Simulation summary

With DFT-r2SCAN, we obtain for Ti4GaC2P (P-6m2) a 2p orbital population per C atom (occupied states) of 3.4, a carbon 2p band centre (filled states only, Fermi level at zero) of -3.31 eV, a 3p orbital population per P atom (occupied states) of 3.8 and a phosphorus 3p band centre (filled states only, Fermi level at zero) of -3.39 eV.
Calculations on non-crystalline boron silicon aluminum oxide (Si/(B+Si+Al) = 0.37, Al/(B+Si+Al) = 0.26) with DFT-r2SCAN (remark: a learned potential made the glass) yield a static relative permittivity εr of 4.169.
Calculations on Ag2Au4Ga (C2/m, #12) with DFT-r2SCAN yield a Fermi-level density of states g(EF) in the presence of SOC of 0.27 per eV per atom.
With HSEsol, we obtain for linzhiite (FeSi2) (+2% strain along [001], no Poisson relaxation) a lowest q = 0 optical phonon frequency ν_opt (minus sign if imaginary) of 231.8 cm⁻¹.
Calculations on the (100) surface of ZrNi2Al5 (I4/mmm) (4.0 Å film) with DFT-r2SCAN yield an electronic density of states near the Fermi level (within about 0.2 eV) of 0.793 states/eV per atom.
Calculations on Ti3MoAl2 (Cmmm, #65) with PET-MAD-S 1.6 (machine-learned potential) yield an E_form of -0.4 eV per atom.
In experiments on LaMoBO6 (P21), the volume is 12.79 Å³/atom (293 K, diffraction). With DFT-r2SCAN, we obtain for LaMoBO6 (P21, #4) a volume per atom of 13 Å3/atom.
Calculations on zircon-type ZrSiO4(100) on fluorite CaF2(111) with r2SCAN+rVV10 with HSE06 band edges yield a valence band discontinuity ΔEv (positive if higher in ZrSiO4) of 1.34 eV and a conduction band discontinuity ΔEc (positive if higher in ZrSiO4) of -1.66 eV.
With DFT-r2SCAN, we obtain for the (110) surface of LiBa2OsO6 (Fm-3m) an E_surf of 0.7 J/m^2.
Calculations on C12H13N3O4 (Cc, #9) with r2SCAN+SOC yield a VB spin splitting of 0.00 meV and a spin splitting of the conduction band of 0.00 meV.
With r2SCAN+rVV10 with HSE06 band edges, we obtain for a missing platinum atom in Pt2SnS6 (C2/m, #12) (growth conditions giving the lowest defect formation energy) a defect formation energy at the valence band maximum (q = -4) of 9.89 eV.
With DFT-r2SCAN, we obtain for Ho2Mo2C3 (C2/m, #12) a C_abs/V of a small sphere in water (400–700 nm) of 14 μm²/μm³ and a C_abs/V of a small sphere in water (700–1350 nm) of 6.3 μm²/μm³.
Calculations on HfCuPb (P63/mmc, #194) with DFT-HSE06 yield an E_form of -0.1 eV per atom.
Calculations on Fe5Al3 (Im-3m, #229) with r2SCAN+rVV10 yield a net magnetic moment μ of 1.5 μ_B/atom.
With DFT-r2SCAN, we obtain for Ni6GeSb (P4/mmm, #123) an E_form of -0.2 eV per atom.
Calculations on Zr2NiPd3Al2 (P3m1, #156) with DFT-r2SCAN yield an average Bader volume of Zr of 14.0 Å3, an average Bader volume of Ni of 18.1 Å3, an average Bader volume of Pd of 22.8 Å3 and an average Bader volume of Al of 8.6 Å3.
Calculations on K(IF5)2(HF2) (I4/mcm, #140) with DFT-r2SCAN yield an in-plane (ab) electron effective mass of 2.0 m₀ and a me* along c of 1.8 m₀.
With r2SCAN+rVV10 with HSE06 band edges, we obtain for trigonal MgBe2N2(10-11) on stannite Cu2CdGeTe4(103) a valence band discontinuity ΔEv (positive if higher in MgBe2N2) of -0.682 eV and a conduction band discontinuity ΔEc (positive if higher in MgBe2N2) of 4.22 eV.
With DFT-r2SCAN, we obtain for ZnSiN2 (R-3m) (+0.5% uniaxial strain along [0001]) a strain energy of 0.351 meV/atom and a uniaxial stress (+ tensile, − compressive) of 2.547 GPa.
Calculations on WC-type NbN ([11-20], [0001] shear strain component = +3.6%) with SOGGA yield a lowest q = 0 optical phonon frequency ν_opt (minus sign if imaginary) of 496.7 cm⁻¹.
Calculations on K2BeSnCl6 (R3, #146) with DFT-HSE06 yield a computed direct gap Eg^dir of 5.10 eV, a computed fundamental gap including spin–orbit effects of 4.95 eV and a computed SOC-corrected minimum direct gap of 5.04 eV.
With DFT-HSE06, we obtain for a missing aluminum atom in Ag2GaAlTe4 (I-4, #82) a (0/−) acceptor level above the valence band of 0.45 eV, a (0/−) acceptor level below the conduction band of 1.19 eV, a (−/2−) double acceptor level above the valence band of 0.57 eV, a (−/2−) double acceptor level below the conduction band of 1.08 eV, a (2−/3−) triple acceptor level above the valence band of 1.02 eV and a (2−/3−) triple acceptor level below the conduction band of 0.62 eV.
Calculations on conduction electrons in Sc3InS6 (R3, #146) with r2SCAN+SOC yield a thermopower at room temperature for a doping level of 1e+18 cm⁻³ of -616 uV/K, a thermopower at room temperature for a doping level of 1e+19 cm⁻³ of -418 uV/K, a thermopower at room temperature for a doping level of 1e+20 cm⁻³ of -227 uV/K and a thermopower at room temperature for a doping level of 1e+21 cm⁻³ of -73 uV/K.
Calculations on Ta8N (P42/mnm, #136) with DFT-r2SCAN yield a volume per atom of 17 Å3/atom.